When FeV2SbO8 (Cmmm) (gap: own, wavelength: 589, thickness: 500) is calculated with r²SCAN+U with independent particles and r²SCAN+U's gap, the polarization anisotropy of the absorption onset is 0.26 eV, the absorption coefficient at 589 nm is 6.52 per μm, the theoretical maximum solar cell efficiency for a film 500 nm thick is 15.6 % and the ion-clamped dielectric constant within the independent-particle approximation (IPA) is 6.73.
We ran r2SCAN on tetragonal Zr₄MoSiB₂ (I4/mcm) and found that its bulk modulus B is 155 GPa.
When rhombohedral germanium carbide (R-3m) (under uniaxial strain of +1.2% in the [0001] direction) is calculated with PBEsol, the C13 is 27.76 GPa, the C33 is 389.7 GPa, the C44 is 95.97 GPa, the E_strain is 2.145 meV per atom, the applied uniaxial stress (σ > 0 for tension) is 4.844 GPa and the ν (Hill average) is 0.169.
We ran GW (G0W0@PBE) on Be2C (Fm-3m) (+1.5% biaxial strain in the (001) plane) and found that its theoretical lowest direct band-gap energy E_dir is 4.965 eV.
We ran PBE on geikielite (magnesium metatitanate) (R-3) and found that its mean atomic volume is 10.5 Å3/atom. Experimentally, MgTiO3 (R-3) has a volume of 10.25 Å³/atom (diffraction).
When CsCl-type CaPd (Pm-3m) is calculated with r2SCAN, the room-temperature resistivity is 7.0 μΩ·cm.
We ran PET-OMat-S (machine-learned potential) on wurtzite zinc(II) sulfide (ε_biax = +2.25% in the (0001) plane) and found that its E_strain is 9.067 meV per atom and its mean in-plane stress σ∥ (positive = tensile) is 2.993 GPa.
When tetragonal CdZnS₂ (P-4m2) (ε_biax = -2.4% in the (001) plane) is calculated with PET-OMAD-S+D3(BJ) (machine-learned potential) (remark: without LO-TO splitting), the highest optical phonon frequency at Γ is 329 cm^-1.
We ran r2SCAN on InGa2P3 (I-4m2) and found that its harmonic mean of the directional hole effective masses is 0.218 m0.
We ran PW91 on cubic beryllium telluride (F-43m) (under uniaxial strain of -1% in the [111] direction) and found that its effective mass of electrons is 0.37 m0.
When rhombohedral caesium germanium bromide (R3m) is calculated with LDA, the harmonic mean of the directional hole effective masses is 0.061 m0.
We ran r2SCAN on ZnO (F-43m) and found that its mean atomic volume is 11.9 Å3/atom. As measured, ZnO (P63mc) has a volume of 11.90 Å³/atom (293 K, diffraction).
When zircon-type ZrSiO₄ is calculated with GLLB-SC, the harmonic mean of the directional hole effective masses is 1.959 m0.
When KReO2F4 (P-421m) is calculated with r²SCAN+rVV10, the ΔEf is -2.44 eV atom⁻¹.
We ran rev-vdW-DF2 on CdI2-type GeI2 (P-3m1) and found that its magnetic moment is 0.00 μ_B/atom.
We ran r²SCAN+rVV10 on orthorhombic stannous tungstate (Pnma) and found that its mean atomic volume is 17.3 Å3/atom. Experimentally, SnWO4 (Pnna) has a volume of 13.65 Å³/atom (diffraction).
We ran G0W0@r²SCAN on rhombohedral LiMgH₃ (R3) and found that its G0W0-corrected r2SCAN minimum direct band gap is 6.63 eV and its Eg,dir − Eg (G0W0 on r2SCAN) is 0.96 eV.
When tetragonal AgHg₂AlSe₄ (I-42m) is calculated with r²SCAN+D4, the effective mass of electrons is 0.08 m0.
We ran PET-OMat-S (machine-learned potential) on trigonal MoSiC₂ (P3m1) and found that its ΔEf is 0.28 eV atom⁻¹.
When orthorhombic Cs₂LiAlSb₂ (Ibam) (gap: HSE06, wavelength: 589, thickness: 500) is calculated with r²SCAN+rVV10, the theoretical Kane energy EP of the lowest direct interband transition is 0.00 eV.
We ran r2SCAN on hollandite TiO2 (I4/m) and found that its density is 3.45 g cm⁻³, its signed distance to the hull of all other phases (positive above) is 65 meV per atom and its cohesive energy Ec is 6.72 eV atom⁻¹. In experiments on it, the density is 3.46 g/cm³ (hollandite TiO2(H)). In experiments on TiO2 (rutile, P42/mnm), the cohesive energy is 6.5805 eV per atom (0 K).
When B2 TiRu (ε_biax = +0.5% in the (001) plane) is calculated with MACE-MPA-0 (machine-learned potential), the E_strain is 1.047 meV per atom and the mean in-plane stress σ∥ (positive = tensile) is 2.291 GPa.
When a sheet of GaTe (two layers, parallel, Te over a hollow) is calculated with PET-OMat-S+D3(BJ) (machine-learned potential), the interlayer binding energy of the bilayer is 0.297 J/m^2.
We ran PBEsol on tetragonal silicon dioxide (I4₁/amd) (pressurized to 4 GPa) and found that its low-frequency dielectric constant is 8.9. As measured, SiO2 (amorphous) at ambient pressure has a static permittivity of 3.9 (298 K).